First-principles data

K3BN2 (R-3c) was studied in r²SCAN, where its energy above the convex hull equals 0.0 meV atom⁻¹, its cohesion energy equals 3.61 eV per atom and its volumetric mass density equals 2.26 g/cm3.
a η-UO3(100) slab (10.4 Å film) was studied in r²SCAN, where its calculated band gap equals 1.98 eV. Experimentally, bulk UO3 (Pm-3m) has a band gap of 2.17 eV (experimental value quoted from Idriss).
Ga4Sr5 (C2/m) was studied in r²SCAN, where its optical absorption per unit volume of a small spherical particle in water between 400 and 700 nm equals 25 μm²/μm³ and its optical absorption per unit volume of a small spherical particle in water between 700 and 1350 nm equals 7.4 μm²/μm³.
Within HSE06 with spin–orbit coupling, Sc2S3 (C2/m) is found to have an intrinsic conductivity normalised by the relaxation time τ at 900 K of 6.5e-05 ×10¹⁸ per Ω m s.
Within r2SCAN+rVV10, KPb2InCl6 (R3) is found to have an electron band mass of 2.10 m0.
MoAs (P-6m2) was studied in r²SCAN, where its Drude plasma energy ħΩ_p equals 4.99 eV, its rms Fermi velocity ⟨v_F²⟩^(1/2) equals 6.06 ×10⁵ m/s, its interconnect figure of merit ρλ equals 12.7 ×10⁻¹⁶ Ω m², its minimum plasma frequency equals 4.73 eV, its plasma frequency along the direction where it is highest equals 5.48 eV and its resistivity scaling figure of merit ρλ for the best axis equals 10.6 ×10⁻¹⁶ Ω m².
sodium in an interstitial site at the interface between SiO2 and Si(001), rough-interface model (1.69×10¹⁴ per cm²) was studied in r²SCAN (remark: energies inside the insulator are largely the cost of charging the slab; an idealized interface; this method failed its lab check), where its E_rel of an interstitial in bulk Si vs. the main interface site equals 2.42 eV, its E_rel of the interface interstitial vs. the main interface site equals 0.00 eV and its interstitial site energy in the bulk-like region of SiO2, referenced to the main interfacial site equals 0.97 eV.
MnRh2In4 (P4/mmm) was studied in BLYP, where its calculated band gap equals 0.00 eV.
tetragonal AgInS2(101) deposited on tetragonal ZnSiAs2(101), fit 2 was studied in r2SCAN+rVV10, where its work of separation W_sep equals 0.85 J/m2, its distance between the closest film and substrate atoms equals 2.31 Å and its dipole-induced energy shift at the interface equals 0.72 eV.
USr3Rb4O8 (R-3m) was studied in r2SCAN shifted to the HSE06 gap, where its refractive index extrapolated to infinite wavelength equals 1.81, its high-frequency dielectric constant equals 3.27, its RI at 589 nm equals 1.85, its optical anisotropy Δn in the long-wavelength limit equals 0.040, its Δn(589 nm) equals 0.053 and its threshold energy for direct absorption of 1 per micrometer equals 2.77 eV.
Within r2SCAN+rVV10, Ba2As (Cmc21) is found to have an electron band mass of 0.68 m0.
Y8Ge3SbTe4 (R-3m) was studied in r2SCAN+rVV10, where its Drude plasma energy ħΩ_p equals 2.71 eV, its rms Fermi velocity ⟨v_F²⟩^(1/2) equals 6.95 ×10⁵ m/s, its interconnect figure of merit ρλ equals 46.6 ×10⁻¹⁶ Ω m², its minimum plasma frequency equals 2.61 eV, its plasma frequency along the direction where it is highest equals 2.76 eV and its resistivity scaling figure of merit ρλ for the best axis equals 45.4 ×10⁻¹⁶ Ω m².
Mg3GeN (Pm-3m) was studied in r²SCAN, where its single-crystal elastic constant C11 equals 125 GPa, its single-crystal elastic constant C12 equals 68.5 GPa and its single-crystal elastic constant C44 equals 72.0 GPa.
Within r²SCAN, Hf5O2N5 (Cm) is found to have a DOS at the Fermi level (SOC included) of 0.08 per eV per atom and a cohesive energy including spin-orbit coupling of 7.28 eV per atom.
MoWNb (I4mm) was studied in r²SCAN, where its Drude plasma energy ħΩ_p equals 6.99 eV, its rms Fermi velocity ⟨v_F²⟩^(1/2) equals 9.13 ×10⁵ m/s, its interconnect figure of merit ρλ equals 9.52 ×10⁻¹⁶ Ω m², its minimum plasma frequency equals 6.36 eV, its plasma frequency along the direction where it is highest equals 7.28 eV and its resistivity scaling figure of merit ρλ for the best axis equals 8.73 ×10⁻¹⁶ Ω m².
Nb4BaO6 (P4/mmm) was studied in r²SCAN, where its shear modulus μ equals 121 GPa and its Young modulus equals 303 GPa.
Hf5ZrN6 (C2/m) was studied in r²SCAN, where its interband ε2 at 0.5 eV equals 62, its interband ε2 at 0.75 eV equals 15, its interband ε2 at 1 eV equals 6.2, its interband ε2 at 1.25 eV equals 3.2, its interband ε2 at 1.5 eV equals 1.9 and its interband ε2 at 2 eV equals 0.93.
Within a fit to the RPA's screening (on r2SCAN's bands), AlGeTe (R-3m) is found to have a reciprocal screening length of 1.14 Å⁻¹.
V2O5 (Pnma) was studied in r2SCAN+rVV10, where its incompressibility equals 53 GPa. As measured, V2O5 (Pmmn) has a bulk modulus of 50 GPa.
Ga migration by the interstitial mechanism in Sc2O3 (Ia-3) (bixbyite, charge +3) was studied in r²SCAN, where its barrier to long-range migration in three dimensions equals 1.48 eV.
Within HSE, tetragonal WO3 (P4/nmm) (+6.75% shear strain between [100] and [001]) is found to have a calculated band gap of 1.72 eV. As measured, WO3 (P21/c) has a band gap of 2.8 eV (n-type).
Within r²SCAN, GaCuPtNi (Pmmm) is found to have a magnitude of e²qQ/h at the Cu site of 19.2 MHz, a highest ν_NQR(Cu) of 10.1 MHz, an EFG tensor eigenvalue Vzz for Ga of 2.26 ×10²¹ V/m², an EFG asymmetry parameter η at the Ga site of 0.30, a magnitude of e²qQ/h at the Ga site of 9.35 MHz and a highest ν_NQR(Ga) of 4.75 MHz.
Y4Sb3Bi (Cmmm) was studied in PET-OMat-S (machine-learned potential), where its energy relative to the ordered I4/mmm structure equals -1.193 meV atom⁻¹.
Within r2SCAN+U, BaCaCoO4 (P21/m) is found to have a minimum cobalt–oxygen bond distance d_min of 1.76 Å, a minimum calcium–oxygen bond distance d_min of 2.35 Å and a minimum barium–oxygen bond distance d_min of 2.58 Å.
Within r²SCAN, the Ge_Hf–Hf_Ge double antisite in Hf3Ge2 (P4/mbm) (charge: 0) (remark: ends as another defect, in which an exchanged atom lies far from the site that it was given) is found to have a close anti-site pair energy of 4.79 eV.
Within LDA, RuB (Immm) (remark: doubtful: it includes the strain energy of another functional's geometry) is found to have an E_form of -0.31 eV per atom.
AlZn4Cu3 (C2/m) was studied in r²SCAN, where its 3d orbital population per Cu atom (occupied states) equals 9.8, its centroid of the occupied Cu 3d PDOS (EF = 0) equals -3.83 eV, its 3d orbital population per Zn atom (occupied states) equals 10, its centroid of the occupied Zn 3d PDOS (EF = 0) equals -8.08 eV, its 3p orbital population per Al atom (occupied states) equals 3.0 and its centroid of the occupied Al 3p PDOS (EF = 0) equals -4.38 eV.
Within r²SCAN, RhPdSn (P63/mmc) is found to have a Drude plasma energy ħΩ_p of 4.80 eV, an rms Fermi velocity ⟨v_F²⟩^(1/2) of 6.38 ×10⁵ m/s, an interconnect figure of merit ρλ of 14.1 ×10⁻¹⁶ Ω m², a minimum plasma frequency of 3.48 eV, a plasma frequency along the direction where it is highest of 5.34 eV and a resistivity scaling figure of merit ρλ for the best axis of 11.6 ×10⁻¹⁶ Ω m².
Within DD-r2SCANH with spin-orbit coupling, Li3SiTe3 (P-31m) is found to have a calculated band gap of 2.41 eV.
Within r²SCAN, GaMgF5 (P212121) (at 600 K) is found to have an intragrain lattice thermal conductivity along a for a grain size of 100 nm of 2.3 W m-1 K-1, a b-axis κph within one 100 nm crystallite of 2.4 W m-1 K-1 and a lattice contribution to the thermal conductivity along c within one grain of size 100 nm of 1.6 W m-1 K-1.
InScSeS (R3m) was studied in r²SCAN, where its energy above the convex hull equals 78 meV atom⁻¹, its cohesion energy equals 4.39 eV per atom and its volumetric mass density equals 4.60 g/cm3.
Within HSE, S vacancy in YCuS2 (Pnma) (site 4c at 0.3 0.25 0.26) (remark: further charges may be stable) is found to have a trap level Et − Ev (+2/0) of 1.29 eV and a trap depth Ec − Et (+2/0) of 1.38 eV.